First-principles data

Q: What does DFT-r2SCAN give for PdGa₆ (space group Cmcm)?
A: The interband ε2 (0.5 eV) is 124, the interband ε2 (0.75 eV) is 87, the interband ε2 (1 eV) is 85, the interband ε2 (1.25 eV) is 64, the interband ε2 (1.5 eV) is 50 and the interband ε2 (2 eV) is 30.

Q: What does DFT-r2SCAN give for the (21-30) surface of Ta2Mn3Ru (space group P63/mmc)?
A: The work function is 4.0 eV.

Q: What does r²SCAN+rVV10 give for La₄BiSb₂Te (space group P2/m)?
A: The unscreened plasma energy of free electrons is 3.04 eV, the lowest plasmon is 0.86 eV, the width of clear window above plasmon is 0.23 eV, the sunlight absorbed by an opaque piece is 64 %, the daylight through a 10 nm film is 39 % and the width of hyperbolic range is 0.00 eV.

Task: estimate the DFT-r2SCAN result for Pd₂Cu₂AgAu₂ (space group C2/m).
Answer: elastic constant (C46) -10.2 GPa

Task: estimate the MACE-MPA-0 (machine-learned potential) result for Ba₂Cu₃AuP₈ (space group C2).
Answer: volume 22 Å³/atom

Q: What does DFT-r2SCAN give for Zr₃IrCu₂Al₃ (space group P6̄2m)?
A: The shear modulus is 71.7 GPa, the Young's modulus is 184 GPa, the Poisson ratio is 0.28, the density is 7.37 g/cm³, the hydrostatic bulk modulus is 142 GPa and the universal anisotropy index is 0.66.

Q: What does DFT-r2SCAN give for rocksalt LaO?
A: The permittivity at 633 nm (ε1) is -7.4 and the permittivity at 633 nm (ε2) is 3.4.

Q: What does DFT-r2SCAN give for Ti₃Ir₂Zn (space group P3̄m1)?
A: The colour CIELAB (L*) is 75, the colour CIELAB (a*) is 7, the colour CIELAB (b*) is 3 and the colour CIELAB (C*) is 7.

Task: estimate the r²SCAN+rVV10 and r²SCAN result for BaGa₂SiSe₆ (space group P1) (remark: signs depend on the cell's orientation).
Answer: piezoelectric strain coefficient (d11) -0.9 pC/N, piezoelectric strain coefficient (d12) 1.2 pC/N, piezoelectric strain coefficient (d13) 2.1 pC/N, piezoelectric strain coefficient (d14) 0.3 pC/N, piezoelectric strain coefficient (d15) -29.5 pC/N and piezoelectric strain coefficient (d16) 4.5 pC/N

Task: estimate the DFT-r2SCAN result for Fe₃SnGe (space group R3̄m).
Answer: plasma frequency 3.46 eV, rms Fermi velocity 3.35 ×10⁵ m/s, resistivity times mean free path 16.1 ×10⁻¹⁶ Ω m², lowest plasma frequency 3.17 eV, highest plasma frequency 3.59 eV and resistivity times mean free path along best axis 15.1 ×10⁻¹⁶ Ω m²

Q: What does r²SCAN+rVV10 give for Cr₂O₃(0001) (R3̄c) with an Al₂O₃(0001) (R3̄c) overlayer?
A: The work of separation is 3.68 J/m², the shortest distance across is 1.98 Å and the interface dipole is 0.451 eV.

Q: What does DFT-r2SCAN give for La3GaSi (space group P21/m)?
A: The unscreened plasma energy of free electrons is 1.68 eV, the least unscreened plasma energy over polarisations is 1.29 eV, the lowest plasmon is 12.32 eV, the plasmonic quality −ε1/ε2 at 633 nm is 0.12, the sunlight absorbed by an opaque piece is 41 % and the daylight through a 10 nm film is 25 %.

Q: What does r²SCAN+rVV10 give for NbOBr₂ (space group C2)?
A: The nearest neighbours (Nb–O) is 1.82 Å and the nearest neighbours (Nb–Br) is 2.58 Å.

Task: estimate the r²SCAN+rVV10 result for a (111)-oriented KYP₂O₇ surface (space group P2₁/c).
Answer: surface energy 0.8 J/m2

Task: estimate the DFT-r2SCAN result for Y₅CSe₄ (space group I4/m).
Answer: field gradient Vzz (C) 1.89 ×10²¹ V/m², field gradient's asymmetry (C) 0.00, field gradient Vzz (Se) 3.01 ×10²¹ V/m² and field gradient's asymmetry (Se) 0.33

Task: estimate the r²SCAN+rVV10 result for C(110) (Fd3̄m) grown on BN(110) (F4̄3m) (remark: this method missed its lab check).
Answer: conduction offset (film less substrate) 0.95 eV

Q: What does DFT-r2SCAN give for SmIr₃B₂ (space group P6/mmm)?
A: The absorption of a small sphere in water (400 to 700 nm) is 14 μm²/μm³ and the absorption of a small sphere in water (700 to 1350 nm) is 4.8 μm²/μm³.

Q: What does DFT-r2SCAN give for a self-trapped electron polaron in Mg₃Si₆P₈ (space group P4₃32) (remark: no self-trapped carrier was found)?
A: The trapping energy is 0.00 eV.

Q: What does DFT-PBEsol give for Ni₂In₅ (space group C2/m)?
A: The density of states within about 0.2 eV of the Fermi level is 0.501 states/eV per atom.

Task: estimate the r²SCAN+rVV10 result for Si2Se (space group Cmcm) (at 300 K).
Answer: frequency below which heat is carried (50%) 87 cm-1 and frequency below which heat is carried (90%) 186 cm-1

Task: estimate the DFT-r2SCAN result for Pt₆Cu₅Al (space group Cmmm).
Answer: shear modulus 70.1 GPa, Young's modulus 190 GPa, Poisson ratio 0.35, density 15.5 g/cm³, hydrostatic bulk modulus 214 GPa and universal anisotropy index 1.5

Q: What does DFT-r2SCAN give for La₆Mg₅Sb (space group Cmmm)?
A: The colour CIELAB (L*) is 81, the colour CIELAB (a*) is 0.00, the colour CIELAB (b*) is 8 and the colour CIELAB (C*) is 8.

Q: What does DFT-r2SCAN give for ScCr₂C₂ (space group Fddd)?
A: The unscreened plasma energy of free electrons is 2.30 eV, the least unscreened plasma energy over polarisations is 1.81 eV, the lowest plasmon is 15.07 eV, the sunlight absorbed by an opaque piece is 47 %, the daylight through a 10 nm film is 30 % and the width of hyperbolic range is 0.00 eV.

Q: What does DFT-r2SCAN give for Sr₂Ni₃Ge₅ (space group Ibam)?
A: The density is 6.65 g/cm³, the energy above competing phases is 17 meV/atom, the cohesive energy is 4.17 eV/atom and the states at Fermi level is 0.36 per eV per atom.

Task: estimate the DFT-HSE06 result for SrZnO₂ (space group P3₁21) (on the lattice of BaZnO2).
Answer: mean distance to the nearest neighbour 2.127 Å and mean distance from the Sr site to its 4 nearest neighbours 2.575 Å

Q: What does DFT-r2SCAN give for Nb2VRh (space group P42/mmc)?
A: The unscreened plasma energy of free electrons is 3.38 eV, the least unscreened plasma energy over polarisations is 2.67 eV, the lowest plasmon is 10.56 eV, the plasmonic quality −ε1/ε2 at 633 nm is 0.17, the sunlight absorbed by an opaque piece is 32 % and the daylight through a 10 nm film is 12 %.

Task: estimate the TM result for AgInTe₂ (space group I4̄2d).
Answer: calculated band gap 0.4 eV
When it is measured, the band gap is 0.96 eV.

Task: estimate the DFT-r2SCAN result for VNiRh₂ (space group P4/mmm).
Answer: reflectance (450 nm) 70 %, reflectance (550 nm) 71 %, reflectance (633 nm) 72 % and reflectance (650 nm) 72 %

Task: estimate the G0W0@r²SCAN result for Hf₃Rh (space group I4̄2m).
Answer: lifetime of electrons at 2 eV by G0W0 4.2 fs, inelastic mean free path of electrons at 2 eV by G0W0 0.5 nm, inelastic mean free path of electrons at 5 eV by G0W0 0.2 nm, lifetime of holes at 2 eV by G0W0 2.9 fs and inelastic mean free path of holes at 2 eV by G0W0 0.7 nm

Task: estimate the DFT-r2SCAN result for a (110)-oriented Li₂MgIr surface (space group P4̄3m) (terminated by a half-occupied layer of Li, with Li₂Mg₂Ir₂ beneath).
Answer: work function 3.7 eV

Task: estimate the DFT-r2SCAN result for Sc₃MgO (space group Pm3̄m).
Answer: product of λ and the phonons' mean square energy in r2SCAN, with any correction for spin-orbit coupling 186 meV² and logarithmic mean energy of the phonons that couple in r2SCAN, with any correction for spin-orbit coupling 27.4 meV

Q: What does r²SCAN+U give for NaCeMgCl₆ (space group P3̄1c)?
A: The nearest neighbours (Mg–Cl) is 2.52 Å, the nearest neighbours (Ce–Cl) is 2.77 Å and the nearest neighbours (Na–Cl) is 2.87 Å.